[DFT-PBEsol] paraelectric LiNbO3, (0001)-plane biaxial strain: +3%: calculated bandgap energy = 2.4 eV; vs experiment: unstrained LiNbO3 (ferroelectric, congruent, R3c): optical gap = 3.94 eV (UV-VIS absorption)
[DFT-PBEsol] pyrite-type CuSe2: density = 6.659 g/cm³, average nearest-neighbor distance = 2.422 Å, unit-cell parameter a = 6.045 Å, average distance from the Cu site to its 6 nearest neighbors = 2.531 Å; vs experiment: a = 6.123 Å
[r2SCAN+rVV10, averaged at 300 K] CrSCl (space group Pmmn): average effective mass of holes = 0.92 m0
[DFT-r2SCAN] Lu3Pd2Ga9 (space group Immm): density = 9.34 g/cm³, E_compound − E_competing phases = -2 meV/atom, crystal binding energy relative to isolated atoms = 3.98 eV atom⁻¹, density of states at the Fermi energy = 0.16 per eV per atom